DFT results

| Formula | Symmetry | System | Method | Result | experiment |
|---|---|---|---|---|---|
| CeMnAl2 | Cmcm | - | r²SCAN | energy above hull 39 meV/atom; cohesive energy 3.95 eV/atom; states at Fermi level 0.26 per eV per atom; unenhanced Sommerfeld coefficient 2.44 mJ/(mol K²); density 5.69 g/cm³ | - |
| ScPSe2S2 | P-1 | - | r2SCAN+rVV10 | vibrational entropy (50 K) 21.6 J/(mol K); vibrational entropy (100 K) 60.6 J/(mol K); vibrational entropy (200 K) 128.4 J/(mol K); vibrational entropy (298 K) 178.2 J/(mol K); vibrational entropy (600 K) 276.0 J/(mol K); vibrational entropy (1000 K) 350.4 J/(mol K) | - |
| MgF2 | Pa-3 | - | r²SCAN | lowest optical phonon at the zone centre (negative if imaginary) 128.0 cm⁻¹; mean linear thermal expansion coefficient at 300 K 11.73 10⁻⁶/K; mean Grüneisen parameter at 300 K 1.258; heat capacity at constant pressure at 300 K 61.05 J/(mol K); entropy at 298.15 K 54.33 J/(mol K) | MgF2 (P42/mnm): linear thermal expansion coefficient 10.7 10⁻⁶/K (Kodak Irtran 1), Grüneisen parameter 1.21 (298 K), heat capacity 60 J/(mol K) (polycrystal, 298 K); MgF2 (sellaite, P42/mnm): standard entropy 57.24 J/(mol K) (298 K) |
| CsIn5S8 | C2/m | - | r²SCAN | isochoric heat capacity (50 K) 113 J/(mol K); isochoric heat capacity (100 K) 211 J/(mol K); isochoric heat capacity (200 K) 298 J/(mol K); isochoric heat capacity (298 K) 325 J/(mol K); isochoric heat capacity (600 K) 343 J/(mol K); isochoric heat capacity (1000 K) 347 J/(mol K) | - |
| Y6InS4 | Cmcm | - | r²SCAN | energy above hull 0.0 meV/atom; cohesive energy 5.35 eV/atom; states at Fermi level 0.44 per eV per atom; unenhanced Sommerfeld coefficient 11.6 mJ/(mol K²); density 4.97 g/cm³ | - |
| RhCoPt2(11-20) | R-3m | 5.4 Å film | PBEsol+DMFT | electronic heat capacity coefficient γ 70.44 mJ/(mol K²) | - |
| La3Se4 | I-43d | - | a learned potential, quasi-harmonic to first order, at constant pressure, without any electrons' part, on a structure that the potential relaxed and DFT didn't | heat capacity at constant pressure at 300 K by a learned potential 175.0 J/(mol K) | - |
| ScNbCo2Bi2 | Pmn21 | - | r²SCAN | vibrational entropy (50 K) 18.0 J/(mol K); vibrational entropy (100 K) 63.0 J/(mol K); vibrational entropy (200 K) 141.0 J/(mol K); vibrational entropy (298 K) 195.0 J/(mol K); vibrational entropy (600 K) 296.4 J/(mol K); vibrational entropy (1000 K) 372.0 J/(mol K) | - |